First-principles data

Q: What does r²SCAN+rVV10 give for CsMgRhCl6 in P312, trigonal?
A: The hole mass (in the ab plane) is 11 m_e and the hole mass (along c) is 20 m_e.

Task: estimate the r2SCAN result for PdAu3Al in C2/m.
Answer: colour CIELAB (L*) 83, colour CIELAB (a*) 2, colour CIELAB (b*) 7 and colour CIELAB (C*) 7

Task: estimate the r2SCAN result for WMo4Al in C2/m.
Answer: unscreened plasma energy of free electrons 3.61 eV, least unscreened plasma energy over polarisations 3.42 eV, lowest plasmon 23.56 eV, sunlight absorbed by an opaque piece 39 %, daylight through a 10 nm film 13 % and width of hyperbolic range 0.00 eV

Q: What does r²SCAN+rVV10 give for RbFeZrSe3 in P21/m, monoclinic?
A: The field gradient Vzz (Zr) is 1.82 ×10²¹ V/m², the field gradient's asymmetry (Zr) is 0.33, the quadrupole coupling size (Zr) is 7.74 MHz and the highest NQR line (Zr) is 2.28 MHz.

Q: What does r²SCAN shifted to the HSE06 gap give for K3NaW2O8 in C2/c?
A: The refractive index at long wavelengths is 1.73, the electronic permittivity is 2.99, the refractive index at 589 nm is 1.75, the birefringence at long wavelengths is 0.023, the birefringence at 589 nm is 0.024 and the Abbe number is 41.

Experiment gives CuAs7PS7Br (P21/c) a volume of 25.70 Å³/atom (123 K, diffraction).
Q: What does r²SCAN+rVV10 give for CuAs7PS7Br in P21/c, monoclinic?
A: The volume is 26 Å³/atom.

Task: estimate the r²SCAN with HSE06 band edges result for O-site N in double perovskite La2MgPtO6 (Wyckoff position 4e at (0.26, 0.71, 0.04)).
Answer: unpaired electrons (charge +1) 2, unpaired electrons (charge 0) 1 and unpaired electrons (charge -1) 0.00

Task: estimate the r²SCAN with HSE06 band edges result for O-site P in polar orthorhombic zirconia (position 4a, x/a = 0.13, y/b = 0.43, z/c = 0.36) (remark: further charges may be stable).
Answer: zero phonon line (hole capture at charge -1) 3.09 eV, mean phonon energy (hole capture at charge -1) 59 meV and emission peak if radiative (hole capture at charge -1) 2.19 eV